DFT results

vdW-DF2 predicts that orthorhombic lithium metagermanate (space group Cmc21, No. 36) has an elastic modulus C33 of 136 GPa, an elastic modulus C44 of 48.8 GPa and an elastic modulus C66 of 37.3 GPa. PET-OMat-S+D3(BJ) (machine-learned potential) gives triclinic C14H4S12 (space group P-1, No. 2) (biaxial ε∥ = +1.2%, (010) plane) an energy relative to the unstrained structure of 0.425 meV/atom and a half-trace of the in-plane stress tensor (compression negative) of 0.176 GPa. GFN1-xTB (tight binding) predicts that rocksalt indium(III) arsenide (space group Fm-3m, No. 225) (pressurized to 4 GPa) has a cell volume per atom of 18.7 Å³/atom. As measured, InAs (F-43m) at ambient pressure has a volume of 27.79 Å³/atom (diffraction). PBEsol predicts that monoclinic Mo1 S1 Se3 Sn1 (space group Pm, No. 6) (remark: doubtful: the average over energy may be far from the value at the Fermi level itself, and can even change the other way) has a mean density of states in a window of roughly ±0.2 eV centred on EF of 0.348 states/eV per atom. r²SCAN with spin–orbit coupling gives monoclinic Ca2 F1 N2 (space group C2/c, No. 15) (remark: The undoped crystal's own electrons and holes change the coefficient by 10 μV/K or more up to 10²¹ per cm³ at 300 K, up to 10²¹ at 600 K and up to 10²¹ at 900 K, and the second set's often at heavier doping and lower temperature too. Those values, of which some even have their sign reversed, hang on the overlap, and on giving electrons and holes the same relaxation time. r2SCAN can close a real gap. HSE06 gives these bands no gap) a Seebeck coefficient along the maximum-conductivity direction at zero doping and T = 300 K of 0 μV/K, a Seebeck coefficient along the maximum-conductivity direction at zero doping and T = 600 K of -1 μV/K, a Seebeck coefficient along the maximum-conductivity direction at zero doping and T = 900 K of -2 μV/K, an undoped Seebeck coefficient along the second-best conducting direction at 300 K of -1 μV/K, an undoped Seebeck coefficient along the second-best conducting direction at 600 K of -3 μV/K and an undoped Seebeck coefficient along the second-best conducting direction at 900 K of -4 μV/K. r²SCAN+rVV10 gives Gd5Bi3 (space group P63/mcm) a Bi-site Vzz of 16.7 ×10²¹ V/m², an asymmetry parameter η of the Bi EFG tensor of 0.14, a size of the Bi NMR quadrupolar coupling CQ of 170 MHz and a highest-frequency Bi NQR line of 28.3 MHz. r²SCAN gives CuSO4 (space group Pnma) a CBM effective mass of 6.40 mₑ. PBEsol predicts that rhombohedral ordered Cd0.2Zn0.8Se0.4Te0.6 (space group R3m, No. 160) (+1% axial strain in the [1-100] direction) has a softest optical mode frequency at q = 0 (negative if unstable) of 25.00 cm^-1.